Within DFT-PBEsol, hexagonal NbB<sub>2</sub> is found to have a lowest optical phonon at the zone centre (negative if imaginary) of 434.1 cm⁻¹, a mean linear thermal expansion coefficient at 300 K of 5.593 10⁻⁶/K, a thermal expansion coefficient across the c axis at 300 K of 3.114 10⁻⁶/K, a thermal expansion coefficient along the c axis at 300 K of 10.55 10⁻⁶/K, a mean Grüneisen parameter at 300 K of 1.694 and a heat capacity at constant pressure at 300 K of 49.53 J/(mol K). As measured, NbB2 (P6/mmm) has a linear thermal expansion coefficient of 8 10⁻⁶/K, a linear thermal expansion coefficient of 5.51 10⁻⁶/K (polycrystal, in the basal plane, 298 to 1023 K, high-temperature X-ray diffraction), a linear thermal expansion coefficient of 9.21 10⁻⁶/K (polycrystal, along c, 298 to 1023 K, high-temperature X-ray diffraction) and a heat capacity of 48 J/(mol K) (hexagonal).

eta-Ti<sub>4</sub>Cu<sub>2</sub>O was studied in r²SCAN, harmonic, where its vibrational entropy at 298 K by r2SCAN equals 171.5 J/(mol K), its highest phonon at Γ without the LO shift by r2SCAN equals 460 cm⁻¹, its most imaginary phonon (negative, or 0 if there is none) by r2SCAN equals 0 cm⁻¹, its lowest optical phonon at Γ (negative if imaginary) by r2SCAN equals 123 cm⁻¹, its mean phonon frequency by r2SCAN equals 245 cm⁻¹ and its zero-point energy by r2SCAN equals 45.6 meV per atom.